We ran r²SCAN on Mg₆Ga₅ in C2/m and found that its hyperbolic bandwidth is 0.00 eV and its absorptive part ε2 of the interband dielectric function averaged from 800 to 2500 nm is 72.
We ran r²SCAN on ordered W₀.₈₇₅Mo₀.₁₂₅Se₂ in P-6m2 and found that its hole Fröhlich polaron binding energy is 1 meV and its large-polaron binding energy for electrons is 1 meV.
When Ag₂AsOF₅ in Imm2 is calculated with r²SCAN, the hole effective mass along the c axis is 12 m_e, the hole eff. mass (b direction) is 23 m_e and the m*h,a is 42 m_e.
We ran SCAN+rVV10 on Ni₂CoAl₃ in P4/mmm (with the lattice vectors of Pt₂CoAl₃) and found that its calculated Eg is 0.0 eV.
When BaMg₂Au₂Ga₂ in R-3m is calculated with r²SCAN, the unscreened free-carrier plasma energy ħω_p is 4.78 eV, the minimum Drude plasma frequency over polarization directions is 2.35 eV, the energy of the lowest plasmon mode is 10.06 eV, the quasi-static Q_LSPR (−ε1/ε2) at 633 nm is 0.36, the solar absorptivity of the opaque material is 40 % and the visible light transmission (VLT) through a 10 nm film is 38 %.
We ran optPBE-vdW on ZnCd2C3N6 in C2/m (+2% biaxial strain in the (010) plane) and found that its calculated minimum direct band gap is 2.261 eV.
When BaAgAs in I41md is calculated with r²SCAN+rVV10, the electron effective mass for density of states calculations is 0.074 m_e, the effective density of states in the conduction band at 300 K is 5e+17 cm⁻³, the splitting between the lowest and second-lowest conduction bands is 1.36 eV, the mh is 0.63 m_e, the valence band DOS mass is 2.1 m_e and the effective density of states in the valence band at 300 K is 7.6e+19 cm⁻³.
We ran Boltzmann equation in the hybrid HSE06 on calcium orthovanadate in C2/c (temperature: 300) and found that its HSE06 mean relative line width of the phonon modes at 300 K from the Peierls-Boltzmann equation is 8.10 %.
We ran GGA-PBEsol on Cs₃RbAu₂Bi₂ in Pm and found that its wavenumber of the lowest-lying optical phonon at the Brillouin zone centre (negative if imaginary) is 20.87 cm⁻¹.
When Gd2OsAg in P4/mmm is calculated with r²SCAN, the bulk modulus K is 84 GPa.
When VPO4 (Cmcm) is measured, the volume is 10.65 Å³/atom (diffraction). When vanadium(III) phosphate in Pnma is calculated with r²SCAN+U, the cell volume per atom is 11 Å³ per atom.
When electrons in Ag2ZnSnTe3S in Cm is calculated with HSE06 + SOC, the (S²σ/τ)_max at T = 300 K subject to abs(S) ≥ 100 μV/K is 1.6 ×10¹⁰ W/(m K² s) and the (S²σ/τ)_max at T = 600 K subject to abs(S) ≥ 100 μV/K is 11 ×10¹⁰ W/(m K² s).
When Ba₂BeAs₂ in Ibam is calculated with r²SCAN+rVV10, the average Bader volume of Ba is 29.1 Å^3, the average Bader volume of Be is 3.4 Å^3 and the average Bader volume of As is 40.1 Å^3.
We ran r²SCAN+rVV10 on CuCF6 in P21 and found that its cell volume per atom is 12 Å³ per atom.
We ran r²SCAN+U on GaCrO₃ in C2/c (for T = 600 K) and found that its lattice thermal conductivity along the a axis is 9.8 W m⁻¹ K⁻¹, its κL along b is 12 W m⁻¹ K⁻¹ and its lattice thermal conductivity along the c axis is 16 W m⁻¹ K⁻¹.
When Cs3Hg2SnBr9 in P-3m1 is calculated with r²SCAN+rVV10, the color coordinate L* is 36, the CIELAB a* (+ red, − green) is -2, the b* is -14 and the C* (CIELAB color) is 14.
We ran r²SCAN+rVV10 on amorphous SiC₀.₁₆₃ (2.431 g/cc) (remark: a learned potential made the glass; this method failed its lab check; its conductivities tend to be low) and found that its κ at 300 K in the Allen-Feldman model is 0.726 W m⁻¹ K⁻¹ and its thermal diffusivity D at T = 300 K is 0.405 mm²/s.
We ran r²SCAN on SrNi₂Zn in R3m and found that its cell volume per atom is 19 Å³ per atom.
When EuPdZn in Pnma is calculated with r²SCAN, the plasma frequency is 3.65 eV, the rms electron group velocity at EF is 4.44 ×10⁵ m/s, the product of electrical resistivity ρ and carrier mean free path λ is 18.4 ×10⁻¹⁶ Ω m², the smallest principal plasma frequency is 3.29 eV, the max. plasma freq. is 4.16 eV and the ρ × λ (best axis) is 14.5 ×10⁻¹⁶ Ω m².
When B3 beryllium selenide is calculated with a model fitted to full electron-phonon transport (PBEsol, on bands fitted to HSE06's, with spin-orbit coupling), the optimal orientation-averaged p-type S²σ from a model fitted to full e-ph matrix elements is 24 μW/(cm K²).
We ran HSE on CdCuMg₂O₄ in Pmm2 and found that its largest atomic spin magnetic moment is 0.691 μB.
When V₃Mo₃Sn₂ in R32 is calculated with r²SCAN, the cell volume per atom is 16 Å³ per atom.
When Sr₂CrO₂Cl₂ in I4/mmm is calculated with SevenNet-l3i5 (machine-learned potential) (remark: not the ground state), the bulk modulus K is 62 GPa.
When an Ir (001)/diamond-type C (110) stack is calculated with r²SCAN+rVV10, the interlayer distance at the interface is 1.84 Å.